PBE0 predicts that a nearest-neighbor F_O–Si_Zn pair in wurtzite zinc oxide has an E_bind (F_O• + Si_Zn•• ⇌ (F_O-Si_Zn)•••, energy released on pairing) of -1.40 eV.
PBEsol predicts that Ba2BiTaO6 (R-3) has a lowest optical phonon frequency at Γ (imaginary shown as negative) of 16.65 1/cm, an average electronic part of the relative permittivity of 5.677, a zero-frequency electronic refractive index (directional average) of 2.383 and a birefringence Δn (n_e − n_o) of -0.029.
r2SCAN predicts that Ni₉IrZn₂ (P4/mmm, No. 123) has a Zn-site V_zz of 0.37 ×10²¹ V/m², a (V_xx − V_yy)/V_zz at the Zn site of 0.00, a Zn NQCC (absolute value) of 1.10 MHz and a highest-frequency Zn NQR line of 0.329 MHz.
r2SCAN gives AgPS (Pnma, No. 62) a lowest optical phonon frequency at Γ (imaginary shown as negative) of 15.66 1/cm.
r2SCAN gives Zr₂TiN (Immm, No. 71) a Zr-site V_zz of 5.88 ×10²¹ V/m², a (V_xx − V_yy)/V_zz at the Zr site of 0.27, a Zr NQCC (absolute value) of 25.0 MHz, a highest-frequency Zr NQR line of 7.40 MHz, a Ti-site V_zz of -8.91 ×10²¹ V/m² and a (V_xx − V_yy)/V_zz at the Ti site of 0.15.
r2SCAN gives TlBi₂FeO₆ (P2₁/c, No. 14) a mean Fe spin magnetic moment including the spin polarization it induces of 4.91 μB.
r2SCAN predicts that phenacite-type zinc germanate (at T = 600 K) has a median free path ℓ of the phonons that carry heat of 20 nm, a median v_g (heat carriers) of 2.3 km/s and a median lifetime of heat-carrying phonons of 5.9 ps.
r²SCAN+SOC gives free carriers (electrons) in tetragonal TmAgTe₂ (remark: The undoped crystal's own electrons and holes change the coefficient by 10 μV/K or more up to 10¹⁸ per cm³ at 900 K, and the second set's often at heavier doping and lower temperature too. Those values hang on the gap, and on giving electrons and holes the same relaxation time. r2SCAN usually makes a gap too narrow. In the DFT code and without spin-orbit coupling, HSE06 gives these bands a gap of 1.40 eV) an absolute Seebeck coefficient S(T = 900 K) at doping level N = 1e+18 cm⁻³ of -623 uV/K, an absolute Seebeck coefficient S(T = 900 K) at doping level N = 1e+19 cm⁻³ of -475 uV/K, an absolute Seebeck coefficient S(T = 900 K) at doping level N = 1e+20 cm⁻³ of -284 uV/K and an absolute Seebeck coefficient S(T = 900 K) at doping level N = 1e+21 cm⁻³ of -128 uV/K.
r²SCAN+D3(BJ) gives ilmenite cadmium metastannate (uniaxially strained by +1.5% along [112̄0]) a lowest optical phonon frequency at Γ (imaginary shown as negative) of 109.9 1/cm, an average electronic part of the relative permittivity of 4.337 and a zero-frequency electronic refractive index (directional average) of 2.083.
AM05 predicts that half-Heusler HfPdSn (F4̄3m, No. 216) has an a-axis length of 6.275 angstrom. In experiments on it, a = 6.299 Å (diffraction).
r²SCAN+rVV10 with HSE06 band edges predicts that Ir(111) on top of orthorhombic perovskite-structured NaTaO₃(001) has a Schottky barrier height for electrons of 0.651 eV.
PET-OMAD-S (machine-learned potential) gives K₂MgSiS₄ (I4̄2m, No. 121) a lowest optical phonon frequency at Γ (imaginary shown as negative) of 88.98 1/cm.
r²SCAN+SOC gives free carriers (electrons) in calcium titanium phosphate (R3̄, No. 148) (remark: The electrons are so heavy that they may hop rather than move in bands, which the calculation assumes) an absolute Seebeck coefficient S(T = 900 K) at doping level N = 1e+18 cm⁻³ of -880 uV/K, an absolute Seebeck coefficient S(T = 900 K) at doping level N = 1e+19 cm⁻³ of -681 uV/K, an absolute Seebeck coefficient S(T = 900 K) at doping level N = 1e+20 cm⁻³ of -483 uV/K and an absolute Seebeck coefficient S(T = 900 K) at doping level N = 1e+21 cm⁻³ of -284 uV/K.
r2SCAN gives Ni13Ga3Ge6 (P3121) a formation enthalpy of -0.30 eV atom⁻¹.
r²SCAN with HSE06 band edges gives a C_N center in Ga₃AlN₄ (Pm, No. 6) (Wyckoff position 1a at (0.88, 0, 0.67), chemical potentials most favourable to the defect) a defect formation enthalpy with the Fermi energy at midgap of 1.96 eV.
r²SCAN+rVV10 with HSE06 band edges predicts that a film of TiSi₂(001) [Fddd] on triclinic Fe₃Al₂Si₃(001) (remark: this method failed a lab check: a barrier's change between two metals on one substrate) has a Schottky barrier height for electrons of 0.77 eV and a Schottky barrier height for holes of 0.24 eV.